Formula	Symmetry	Case	Functional	Remark	V/N [Å³ per atom]	measured
ScNiAl$_2$	Cmcm	-	GGA-PBEsol	-	16	-
SnPd3Te6	R3m	-	GGA-PBEsol	-	24	-
FeCu$_4$Pd$_4$	I4/mmm	-	EAM (force field)	-	13	-
triclinic As1 Li1 O5 Si1	P-1	-	r²SCAN	-	10	-
CaGeTe$_2$	R$\bar{3}$m	under an applied pressure of 4 GPa	GGA-PBEsol	-	27	-
Ag$_2$Cu$_2$Cl$_5$	P2$_1$/m	-	r2SCAN+U+rVV10	-	21	-
Fe7Ni2	P-31m	-	GGA-PBEsol	doubtful: the cell isn't fully relaxed	10	-
lithium tetrachlorogallate	P2$_1$/c	-	r²SCAN	-	25	-
Ti4In3	P6/mmm	-	GGA-PBEsol	-	19	-
BaAu$_2$Sn$_2$	I4/mmm	-	r²SCAN	-	26	BaAu2Sn2 (P4/nmm): volume = 25.76 Å³/atom (273 K, diffraction)
BaGeAs2O8	C2/m	+1% biaxial strain in the (001) plane	GGA-PBEsol	-	14	-
Ti4NiAg	Cmmm	-	SevenNet-0 (machine-learned potential)	-	16	-
Ti$_2$TaRe$_3$	P4/mmm	-	r²SCAN	-	15	-
TiIr$_{0.25}$Cu$_{0.75}$Si	Pnma	random mixed crystal	r²SCAN	-	14	-
Nb$_3$VMn$_8$	P1	-	r²SCAN	-	14	-
Ca$_6$PdBi$_2$	P$\bar{6}$2m	-	r2SCAN+rVV10	-	31	-
BeCd$_3$Te$_4$	I$\bar{4}$2m	-	DFT-LDA	-	29	-
Ba2FeIrO6	P-3m1	-	r2SCAN+U	-	13	-
titanium(IV) selenide	P6$_3$/mmc	-	r2SCAN+rVV10	-	22	TiSe2 (P-3m1): volume = 21.60 Å³/atom (diffraction)
TaPt$_2$	I4/mmm	-	MS-PBEl	-	16	TaPt2 (Cmcm): volume = 15.90 Å³/atom (diffraction)
Sr2WTiO6	C2/m	-0.8% uniaxial strain along [100]	HSE	-	12	-
CaY$_3$H$_6$	R$\bar{3}$m	-	r²SCAN	-	14	-
HfNbCAs	P$\bar{6}$m2	-	r²SCAN	-	15	-
Nb$_4$PdAg	Cmmm	-	DFT-LDA	-	16	-
Pd$_5$PbP	P4/mmm	-	LAK	-	17	-
Tl$_5$Te$_2$At	I4/mcm	-	r2SCAN+rVV10	-	35	-
Ti$_6$PdPt	Pm$\bar{3}$	(110) plane strained biaxially by +2.25%	HISS	-	16	-
C$_{16}$H$_{17}$NO$_5$S	P$\bar{1}$	-	r2SCAN+rVV10	-	10	-
CsAgWS4	P21/m	-	r2SCAN+rVV10	-	28	-
CaAg$_3$Ge	P4mm	-	HSE	-	22	-
Sm$_2$AlGe$_3$	Pnma	-	r²SCAN	-	22	-
germanium ditelluride	P$\bar{3}$m1	-	rev-vdW-DF2	-	28	-